According to DD-RSH-CAM, monoclinic NbTaSc₂O₈ in P2 has a computed direct gap E_g,dir of 6.317 eV and a median optical transition energy of 10.44 eV.
At the HSE06 level, tetragonal GaBe₂CuTe₄ in I-42m shows a computed direct band gap of 2.33 eV.
At the r2SCAN level, tetragonal AlPt₇Ca₂P₃ in I-4m2 shows a CIELAB lightness of 78, a CIE 1976 a* coordinate of 1, a CIE b* of 3 and a CIELAB chroma of 4.
At the r2SCAN level, monoclinic IrSr₂NaO₆ in P2₁/c shows a B_0 of 86 GPa.
According to r²SCAN+U, monoclinic Co₅CuLi₄O₁₂ in C2/m has a VB1–VB2 splitting in the spin channel of the VBM of 0.00 eV.
According to r²SCAN+SOC, monoclinic Pb₂GeTe₄ in P2₁/m has an average DOS within approximately ±0.4 eV of the Fermi level of 0.246 states/eV per atom.
According to r2SCAN, FePd3Au2 in Cmmm has a net magnetization of 0.70 Bohr magnetons per atom.
According to r2SCAN, monoclinic WLu₂O₆ in P2/c has a conduction-band Fröhlich electron–phonon coupling constant of 4.60, an electron polaron binding energy E_p of 333 meV and a mean longitudinal optical phonon energy of 68 meV.
According to r2SCAN, Zn2GaSbO6 in R3 (at 600 K) has a heat-carrier mean free path (median) of 24 nm, a median heat-carrier speed of 3.4 km s⁻¹ and a median relaxation time of heat-carrying phonons of 5.5 ps.
At the HSE06 level, Ti3ZnCo2 in P4/mmm shows a wavenumber of the lowest-lying optical phonon at the Brillouin zone centre (negative if imaginary) of 71.81 cm⁻¹.
At the r2SCAN level, Sc2HfZr4 in R3m shows a saturation magnetization of 0.019 T and a spin polarization of the density of states at the Fermi level of -2 %.
At the r²SCAN+rVV10 level, trigonal Bi₂CaSr₂ in P-3m1 shows a principal EFG component V_zz at the Sr site of -0.129 ×10²¹ V/m², a Sr-site field-gradient asymmetry parameter of 0.00, a Sr NQCC (absolute value) of 0.954 MHz, a highest Sr NQR frequency of 0.159 MHz, a principal EFG component V_zz at the Ca site of 1.23 ×10²¹ V/m² and a Ca-site field-gradient asymmetry parameter of 0.00.
At the DD-RSH-CAM level, V_{P} in tetragonal CdP₂ in I4₁22 (remark: further charges may be stable) shows a (-/+) transition level above the valence band of 1.37 eV and a (-/+) transition level below the conduction band of 0.08 eV.
At the r²SCAN+rVV10 level, monoclinic SrAgRbCl₄ in P2₁/m shows a first-neighbor distance r(Ag–Cl) of 2.46 angstrom, a first-neighbor distance r(Sr–Cl) of 2.90 angstrom and a first-neighbor distance r(Rb–Cl) of 3.12 angstrom.
At the r²SCAN+rVV10 level, a cubic aluminum phosphide (100)/tetragonal strontium molybdate (001) junction shows a separation work of 1.52 J/m², a closest atomic contact across the interface of 1.84 angstrom and an interfacial dipole shift of 1.69 eV.
According to PBEsol, tetragonal Ga₃Co₂Mn in P4/mmm has a formation energy per atom of -0.26 eV atom⁻¹.
According to r²SCAN with spin–orbit coupling, monoclinic PtTa₂Se₇ in C2/m (remark: The undoped crystal's own electrons and holes change the coefficient by 10 μV/K or more up to 10²⁰ per cm³ at 300 K, up to 10²¹ at 600 K and up to 10²¹ at 900 K, and the second set's often at heavier doping and lower temperature too. Those values, of which some even have their sign reversed, hang on the overlap, and on giving electrons and holes the same relaxation time. r2SCAN can close a real gap. HSE06 gives these bands no gap) has a Seebeck coefficient S (undoped, DOS scattering, 300 K) of -8 μV K⁻¹, a Seebeck coefficient S (undoped, DOS scattering, 600 K) of -14 μV K⁻¹ and a Seebeck coefficient S (undoped, DOS scattering, 900 K) of -25 μV K⁻¹.
According to r²SCAN with HSE06 band edges, Mg_{Ba} in orthorhombic MgBaO₂ in Cmcm (at the chemical potential limit most favorable to the defect) has a defect formation energy at mid-gap of 2.03 eV.
At the PET-OMAD-S (machine-learned potential) level, cubic RuLaNaH₆ in F-43m shows a B_0 of 56 GPa.
According to HSE06, monoclinic Ag₄SiS₄ in C2 has an optical dielectric constant of 6.62, a refr. index of 2.57, a birefringence Δn of 0.265, a reflectivity below the band gap of 0.194 and an electronic polarizability α_e of 28.9 Å³ per formula unit.
At the BEEF-vdW level, AlTa₄C₃ MAX phase shows a lattice constant a of 3.135 angstrom and a lattice parameter c of 24.262 angstrom. Measurements on AlTa4C3 (P63/mmc) find a = 3.108, c = 24.057 Å (polycrystal, XRD).
At the r²SCAN+rVV10 level, monoclinic MoNb₂Te₆ in C2/m shows a computed bandgap in the monolayer limit of 0.00 eV.
According to r²SCAN+U, BiCoTeO6 in P-31c (at 300 K) has a phonon frequency at 50% of cumulative κ_lat (grain size 100 nm) of 103 cm⁻¹ and a phonon frequency at 90% of cumulative κ_lat (grain size 100 nm) of 318 cm⁻¹.
According to r²SCAN+rVV10, Y4BiPSe2 in P2/m has a principal EFG component V_zz at the Bi site of 3.01 ×10²¹ V/m², a Bi-site field-gradient asymmetry parameter of 0.65, a Bi NQCC (absolute value) of 30.8 MHz, a highest Bi NQR frequency of 4.95 MHz, a principal EFG component V_zz at the P site of 0.64 ×10²¹ V/m² and a P-site field-gradient asymmetry parameter of 0.75.